Computed values

Experimentally, MgF2 (P42/mnm) has a thermal conductivity of 21 W/(m K) (single crystal, in the basal plane) and a thermal conductivity of 0.21 W/(cm K) (single crystal, along c, at 273 or 293 K). Within r²SCAN, MgF2 in Pa-3 is found to have a lattice thermal conductivity along a at 300 K by the Boltzmann equation in r2SCAN of 9.76 W/(m K), a lattice thermal conductivity along b at 300 K by the Boltzmann equation in r2SCAN of 9.76 W/(m K), a lattice thermal conductivity along c at 300 K by the Boltzmann equation in r2SCAN of 9.76 W/(m K), a free path beyond which half of the heat is carried at 300 K by the Boltzmann equation in r2SCAN of 8.8 nm, a mean lattice thermal conductivity with one isotope of each element at 300 K by the Boltzmann equation in r2SCAN of 9.86 W/(m K) and a share of the heat-carrying phonons' scattering that is by four-phonon collisions at 300 K by the Boltzmann equation in r2SCAN of 6.3 %.

Within r²SCAN, Ca4FeNi2C5 in C2/m is found to have an energy above hull of 24 meV/atom, a cohesive energy of 5.25 eV/atom and a density of 3.43 g/cm³.

Mg2In3VS8 in R-3m was studied in r²SCAN, where its energy above hull equals 30 meV/atom, its cohesive energy equals 3.88 eV/atom and its density equals 3.82 g/cm³.

tetragonal SnO (001)/monoclinic ZrSe3 (001) was studied in r2SCAN+rVV10 with HSE06 band edges, where its valence offset (film less substrate) equals 0.70 eV and its conduction offset (film less substrate) equals -0.01 eV.

RuPtAgAl3 in Amm2 was studied in PET-MAD-S 1.6 (machine-learned potential), where its lowest optical phonon at the zone centre (negative if imaginary) equals 59.39 cm⁻¹.

Tl5CrBr8 in Cmmm was studied in r2SCAN+U+rVV10, where its electron mass (along a) equals 14 m_e.

InxAl1−xSb (x = 0.1875)/AlxGa1−xSb (x = 0.6875), pseudomorphic on GaSb(001) was studied in HSE06 with spin–orbit coupling, where its electron barrier from the first layer into the second equals 0.031 eV, its hole barrier from the first layer into the second equals -0.003 eV, its calculated first layer's gap equals 1.307 eV and its calculated second layer's gap equals 1.335 eV.

Within PBEsol, SrPd in R-3m (on the lattice of SrCu) is found to have a lowest optical phonon at the zone centre (negative if imaginary) of 76.94 cm⁻¹.

Within r²SCAN, the aluminum–zinc complex (AlSn–ZnSn) in rutile SnO2 is found to have a binding energy (positive if they attract) (Al_Sn(-1) + Zn_Sn(-1) → Al_Sn–Zn_Sn(-2)) of -0.07 eV and a binding energy (positive if they attract) (Al_Sn(-1) + Zn_Sn(-2) → Al_Sn–Zn_Sn(-3)) of -0.72 eV.

CrRh4NiAl2 in P4/mmm was studied in PBEsol, where its density of states within about 0.2 eV of the Fermi level equals 1.143 states/eV per atom, its spin polarisation near the Fermi level equals -13.81 % and its largest spin moment on one atom equals 2.232 μB.

Measurements on RuGa2 (Fddd) find a formation enthalpy of -0.4249 eV/atom (powder, high-temperature direct synthesis calorimetry). Within r²SCAN, RuGa2 in Fddd is found to have a formation energy of -0.43 eV per atom.

Zr4GeC2Bi in P-6m2 was studied in r²SCAN, where its mean interband ε2 from 800 to 2500 nm equals 30.

Within r2SCAN+D4, Au3PO4 in I-42m is found to have a density of states within about 0.2 eV of the Fermi level of 0.278 states/eV per atom.

Within HSE12s, the (110) surface of Ca5S4Se in C2/m (7.6 Å film) is found to have a surface electron affinity of 2.26 eV.

KAgNpS3 in Cmcm was studied in r²SCAN, where its electron density of states mass equals 6.4 m_e, its effective density of conduction states at 300 K equals 4.1e+20 per cm³, its distance to the next conduction band of its spin equals 0.00 eV, its distance to the conduction bottom of the other spin equals 0.84 eV, its hole mass equals 2.9 m_e and its hole density of states mass equals 4.6 m_e.

As measured, ZrO2 (monoclinic, P21/c) has a smallest direct gap of 5.3 eV (electron energy loss spectroscopy). As measured, ZrO2 (phase not stated) has a band gap of 5.8 eV. orthorhombic-I ZrO2 in Pbca was studied in GW (G0W0 from r2SCAN), where its calculated least direct gap equals 5.87 eV, its quasiparticle weight at valence top equals 0.76, its quasiparticle weight at conduction bottom equals 0.81, its calculated band gap with spin-orbit coupling equals 5.71 eV and its calculated least direct gap with spin-orbit coupling equals 5.87 eV.

Within r²SCAN, Sr3ZnAl4 in Pmmn is found to have an elastic constant (C44) of 10.3 GPa, an elastic constant (C55) of 33.3 GPa and an elastic constant (C66) of 21.0 GPa.

Within r²SCAN, Zr5Te4 in I4/m is found to have a net magnetic moment of 0.00 μB per atom.

fcc Ag (111) on top of tetragonal TaAs (001) was studied in r2SCAN+rVV10, where its shortest distance across equals 2.76 Å.

Within r²SCAN, LaY2Ni4Al2 in C2/m is found to have a width of hyperbolic range of 0.00 eV and a mean interband ε2 from 800 to 2500 nm of 38.

ZrCoAl5 in P4/mmm was studied in r²SCAN, where its plasma frequency equals 4.87 eV, its rms Fermi velocity equals 7.25 ×10⁵ m/s, its resistivity times mean free path equals 15.5 ×10⁻¹⁶ Ω m², its lowest plasma frequency equals 3.69 eV, its highest plasma frequency equals 5.36 eV and its resistivity times mean free path along best axis equals 13.0 ×10⁻¹⁶ Ω m².

Within PET-OMAD-S (machine-learned potential), TaPt in Cmcm (+3% biaxial strain in the (010) plane) (remark: without LO-TO splitting) is found to have a highest zone-center phonon frequency of 163 cm⁻¹.

Within r2SCAN+rVV10, Sc6SnSb5 in C2/m (remark: metallic, and in good metals electrons carry most of the heat) is found to have a bulk over shear modulus of 2.10, a longitudinal sound speed of 4.62 km/s, a transverse sound speed of 2.49 km/s, a mean sound speed of 2.78 km/s, a Debye temperature of 283 K and a minimum lattice thermal conductivity of 0.62 W/(m K).

Within r²SCAN, Pt2AgZn in P4/mmm is found to have a formation energy of -0.34 eV per atom.

Within r²SCAN, CaTeO4 in Pbcn (at 600 K) is found to have a cubic forces at classical thermal displacements percent of harmonic of 19, a four phonon percent of heat carrying phonons scattering of 7 and a tunnelling percent of conductivity of 15.

Within r²SCAN, Al4Si3O12 in I-42d is found to have a net magnetic moment of 0.00 μB per atom.

Within MACE-MPA-0+D3(BJ) (machine-learned potential), zinc-blende CdTe in F-43m (+1.5% shear strain between [001] and [110]) is found to have an energy relative to the unstrained cell of 0.431 meV/atom and a shear stress of 0.260 GPa.

Within PBEsol, a neutral platinum antisite on the iron site (PtFe) in Fe2CoPt9 in P4/mmm (48-atom cell) (remark: not the ground state) is found to have a density of states within about 0.4 eV of the Fermi level of 1.129 states/eV per atom, a spin polarisation near the Fermi level of -34.97 %, a net spin moment of the cell of 40.25 μB and a largest spin moment on one atom of 3.257 μB.

Within PET-OMat-S+D3(BJ) (machine-learned potential), LiGaGeSeS3 in P1 is found to have a lowest optical phonon at the zone centre (negative if imaginary) of 84.53 cm⁻¹.

Within r2SCAN+rVV10, orthorhombic NiSi (001) on top of eulytite-type Bi4Ge3O12 (100) is found to have a shortest distance across of 1.65 Å and an interface dipole of -0.90 eV.

A neutral B vacancy in LiCa4B3N6 in Im-3m (28-atom cell) was studied in TASK, where its net spin moment of the cell equals 1 μB and its largest spin moment on one atom equals 0.336 μB.

Within SevenNet-l3i5 (machine-learned potential), USTe in P4/nmm is found to have a formation energy of -1.05 eV per atom.